Computed values

LiErO2 in I41/amd by r2SCAN shifted to the HSE06 gap → long-wavelength index of refraction 1.83, high-frequency dielectric constant 3.35, optical constant n at 589 nm 1.85, zero-frequency electronic birefringence Δn(0) 0.019, birefringence value (Δn) at λ = 589 nm 0.021, Abbe number (νd) 47
CdSiP2 in I-42d by r2SCAN shifted to the HSE06 gap → long-wavelength index of refraction 3.02, high-frequency dielectric constant 9.15, optical constant n at 589 nm 3.37, zero-frequency electronic birefringence Δn(0) 0.042, birefringence value (Δn) at λ = 589 nm 0.027, threshold energy for direct absorption of 1 per micrometer 2.69 eV [lab value: refractive index = 3.11 (at 1064 nm, along c, quoted index for the pump beam), size of the birefringence = 0.051 (at 2066 nm, 300 K, negative birefringence (ne < no))]
LaTl2CsCl6 in R3 by r2SCAN shifted to the HSE06 gap + spin-orbit coupling → long-wavelength index of refraction 1.77, high-frequency dielectric constant 3.14, optical constant n at 589 nm 1.81, zero-frequency electronic birefringence Δn(0) 0.023, birefringence value (Δn) at λ = 589 nm 0.026, Abbe number (νd) 29
C3H8ON2 in P21212 by r2SCAN+rVV10 shifted to the HSE06 gap → long-wavelength index of refraction 1.58, high-frequency dielectric constant 2.48, optical constant n at 589 nm 1.59, zero-frequency electronic birefringence Δn(0) 0.060, birefringence value (Δn) at λ = 589 nm 0.060, Abbe number (νd) 55
Rb5As2Br2 in Cmce by r2SCAN+rVV10 shifted to the HSE06 gap → long-wavelength index of refraction 2.03, high-frequency dielectric constant 4.13, optical constant n at 589 nm 2.21, zero-frequency electronic birefringence Δn(0) 0.159, birefringence value (Δn) at λ = 589 nm 0.184, threshold energy for direct absorption of 1 per micrometer 1.36 eV
ThNa2TeO6 in R-3 by r2SCAN shifted to the HSE06 gap → long-wavelength index of refraction 1.82, high-frequency dielectric constant 3.32, optical constant n at 589 nm 1.85, zero-frequency electronic birefringence Δn(0) 0.015, birefringence value (Δn) at λ = 589 nm 0.016, Abbe number (νd) 45
PuLiI3 in P21/m by r2SCAN+rVV10 shifted to the HSE06 gap → long-wavelength index of refraction 3.16, high-frequency dielectric constant 9.97, optical constant n at 589 nm 1.99, zero-frequency electronic birefringence Δn(0) 1.971, birefringence value (Δn) at λ = 589 nm 0.314, threshold energy for direct absorption of 1 per micrometer 0.47 eV
NaInAs in C2/m by r2SCAN+rVV10 shifted to the HSE06 gap → long-wavelength index of refraction 3.23, high-frequency dielectric constant 10.4, optical constant n at 589 nm 3.82, zero-frequency electronic birefringence Δn(0) 0.303, birefringence value (Δn) at λ = 589 nm 0.526, threshold energy for direct absorption of 1 per micrometer 0.98 eV